Hf2Zr (I4/mmm); DFT-r2SCAN; main component V$_{zz}$ of the EFG tensor at Hf: 1.91 ×10²¹ V/m²; (V$_{xx}$ − V$_{yy}$)/V$_{zz}$ at the Hf site: 0.00; modulus of the hafnium nuclear quadrupole coupling e²Qq/h: 155 MHz; highest-frequency Hf NQR line: 33.3 MHz; main component V$_{zz}$ of the EFG tensor at Zr: -1.90 ×10²¹ V/m²; (V$_{xx}$ − V$_{yy}$)/V$_{zz}$ at the Zr site: 0.00
rock-salt zirconium mononitride; DFT-PBEsol; formation energy per atom: -1.93 eV atom⁻¹ [lab value: formation enthalpy -365.3 kJ/mol (298 K, NIST-JANAF thermochemical tables)]
CaCu5-type EuCu$_5$; DFT-r2SCAN; real part of the dielectric constant at a wavelength of 633 nm: -8.3; imaginary part of the dielectric constant at a wavelength of 633 nm: 10
chalcopyrite BeGeN$_2$, $\mathrm{Be_{Ge}}$; r²SCAN with HSE06 band edges; emission bandwidth at 300 K for electron capture by a center of charge -1: 0.67 eV
Cs$_6$PbBr$_8$ (No. 148); r²SCAN+rVV10; E$_{hull}$: 31 meV per atom; E$_{coh}$: 3.15 eV atom⁻¹; density ρ: 4.23 g cm⁻³; heat of formation with spin-orbit effects included: -1.819 eV atom⁻¹
Mg$_2$Cd$_3$TeS$_4$ (No. 119); phonons at Γ and the response to a field (r²SCAN+rVV10); total (electronic + ionic) dielectric constant passed to AMSET: 8.3; effective POP energy: 35 meV
Rb$_2$SeBr$_6$ (No. 225); r²SCAN+rVV10; V/N: 31.8 Å³/atom
BaIn3Ga (I4mm); DFT-r2SCAN (remark: metallic, and in good metals electrons carry most of the heat); bulk-to-shear modulus ratio: 1.80; longitudinal speed of sound: 3.38 km s⁻¹; transverse sound velocity: 1.91 km s⁻¹; average elastic wave velocity v$_m$: 2.13 km s⁻¹; T$_D$: 208 K; κ$_L$,min: 0.43 W/m·K
monoclinic Cr$_5$Te$_8$ (No. 12); DFT (LDA); magnetization M: 1.10 μB/atom [lab value: CrTe1.6 (alloy, C2/m): saturation moment per atom 0.9231 μB (saturation magnetization)]
AlSbSe3 (Cmc21); r²SCAN and r²SCAN+rVV10 (remark: signs depend on the cell's orientation); lattice-mediated part of the Pockels coefficient r$_{33}$: 4.10 pm/V; lattice-mediated part of the Pockels coefficient r$_{42}$: 2.10 pm/V; lattice-mediated part of the Pockels coefficient r$_{23}$: 1.63 pm/V; lattice-mediated part of the Pockels coefficient r$_{51}$: -2.48 pm/V; lattice-mediated part of the Pockels coefficient r$_{13}$: -0.38 pm/V
a-Mg$_{0.8}$La$_{0.2}$O$_{1.1}$/GaN gate stack; r²SCAN with hybrid band edges (remark: a learned potential made the glass); valence-edge offset (barrier for holes): 1.336 eV
ZnMnS$_2$ (No. 156); DFT-r2SCAN; splitting between the top valence band and the next same-spin band: 0.11 eV
Sc$_3$HfC$_2$Se$_2$ (No. 156); DFT-r2SCAN; real part of the dielectric constant at a wavelength of 633 nm: 15; imaginary part of the dielectric constant at a wavelength of 633 nm: 8.5
Ba$_4$Po$_3$O$_{10}$ (No. 139); DFT-r2SCAN; calculated band gap with SOC: 0.00 eV
TlAgI$_2$ (No. 140), carriers: electrons; full matrix elements in PBEsol, on HSE06's bands; μ$_e$ from full e–ph matrix elements: 32 cm²/(V s)
KBiVCl$_6$ (No. 163); DFT-HSE06; calculated E$_{gap}$: 3.15 eV